r2SCAN meta-GGA predicts that Ag5 Zn1 (R32) has a CIELAB lightness of 96, a CIE a* of -2, a CIE b* of 5 and a C* value in CIELAB color space of 5. r2SCAN+U gives As2 Mn1 O7 Zn1 (P2₁/c) a Pugh's ratio B/G of 2.87, a longitudinal wave velocity of 6.06 km s⁻¹, a transverse elastic wave velocity vt of 2.95 km s⁻¹, an average speed of sound of 3.32 km s⁻¹, a characteristic Debye temperature Θ of 429 K and a minimum lattice contribution to the thermal conductivity of 1.3 W/(m K). PET-OMat-S+D3(BJ) (machine-learned potential) predicts that Cu2 S4 Sn1 Zn1 (Pmn2₁) (P = 8 GPa) has a mean atomic volume of 18.0 Å^3/atom. When Cu2 S4 Sn1 Zn1 (I-4) at ambient pressure is measured, the volume is 20.02 Å³/atom (293 K, diffraction). DFT (PBEsol) predicts that B1 C3 N1 Si3 (R3m) has a calculated bandgap energy of 0.79 eV.